{"formula": "Sr2Pd5As3", "sg": "Ibam", "xc": "DFT-r2SCAN", "cell volume per atom [Å³/atom]": 20}
{"formula": "Nb-Mo-Cu compound Nb₃Mo₂Cu", "sg": "P4/mmm", "xc": "DFT-PBEsol", "cell volume per atom [Å³/atom]": 16}
{"formula": "Hf-Mo-Ru compound Hf₂MoRu", "sg": "P4/mmm", "xc": "PET-OMat-S (machine-learned potential)", "cell volume per atom [Å³/atom]": 18}
{"formula": "Al₂AsIn₃N₂P₂", "sg": "Pm", "xc": "PET-OMat-S (machine-learned potential)", "cell volume per atom [Å³/atom]": 20}
{"formula": "barium magnesium gallium silicide BaMg₄Ga₂Si", "sg": "P4/mmm", "xc": "PET-MAD-S 1.6 (machine-learned potential)", "cell volume per atom [Å³/atom]": 24}
{"formula": "Al3P2As", "sg": "Imm2", "case": "+1.6% biaxial strain in the (001) plane", "xc": "DFT-PBEsol", "cell volume per atom [Å³/atom]": 22}
{"formula": "La₂PSb₂Sc₂", "sg": "I4/mmm", "xc": "r2SCAN+rVV10", "cell volume per atom [Å³/atom]": 28}
{"formula": "Sc2RhGa", "sg": "P4/mmm", "xc": "DFT-r2SCAN", "cell volume per atom [Å³/atom]": 18}
{"formula": "C₁₈H₁₂O₁₄Y₂", "sg": "P1̄", "xc": "r2SCAN+rVV10", "cell volume per atom [Å³/atom]": 11, "measured": "volume 10.93 Å³/atom (293 K, diffraction)"}
{"formula": "Sc6FeGa2", "sg": "P-62m", "xc": "DFT-r2SCAN", "cell volume per atom [Å³/atom]": 21}
{"formula": "F₈H₂NpTl", "sg": "P1̄", "xc": "r2SCAN+rVV10", "cell volume per atom [Å³/atom]": 15}
{"formula": "lutetium manganese ruthenium germanide LuMnRuGe₂", "sg": "I4̄m2", "xc": "DFT-PBEsol", "cell volume per atom [Å³/atom]": 16}
{"formula": "NASICON-type AgO₁₂P₃Ti₂", "xc": "DFT-HSE06", "cell volume per atom [Å³/atom]": 13}
{"formula": "NbVW2", "sg": "F-43m", "xc": "HSEsol", "cell volume per atom [Å³/atom]": 15}
{"formula": "RbK2VF6", "sg": "P21/c", "xc": "r2SCAN+U", "cell volume per atom [Å³/atom]": 17}
{"formula": "As₂LaO₈Sc", "sg": "P3̄m1", "xc": "DFT-r2SCAN", "cell volume per atom [Å³/atom]": 15}
{"formula": "zirconium sulfide Zr₂S", "sg": "P6₃/mmc", "case": "[0001] axis strained uniaxially by -1.5%", "xc": "DFT-r2SCAN", "cell volume per atom [Å³/atom]": 20}
{"formula": "Y-Sc-Cu compound YScCu₃", "sg": "Cmcm", "xc": "DFT-r2SCAN", "cell volume per atom [Å³/atom]": 18}
{"formula": "magnesium zinc tin oxide Mg₃₀ZnSnO₃₂", "sg": "P4/mmm", "xc": "DFT-r2SCAN", "cell volume per atom [Å³/atom]": 10}
{"formula": "GaIn₄P₃Sb₂", "sg": "R3m", "case": "(112̄0) biaxial strain, ε = +1.6%", "xc": "DFT-r2SCAN", "cell volume per atom [Å³/atom]": 29}
{"formula": "Bi2Te3", "sg": "Fddd", "xc": "DFT-HSE06", "cell volume per atom [Å³/atom]": 38, "measured": "Bi2Te3 (R-3m): volume 33.95 Å³/atom (diffraction)"}
{"formula": "niobium germanide Nb₄Ge₃", "sg": "I4/mmm", "xc": "DFT-r2SCAN", "cell volume per atom [Å³/atom]": 17}
{"formula": "BaBi3Fe3TiO12", "sg": "R3", "xc": "r2SCAN+U", "cell volume per atom [Å³/atom]": 13}
{"formula": "aluminum bromide AlBr₃", "sg": "P2₁/c", "xc": "PBE+D3", "cell volume per atom [Å³/atom]": 33, "measured": "volume 34.16 Å³/atom (293 K, diffraction)"}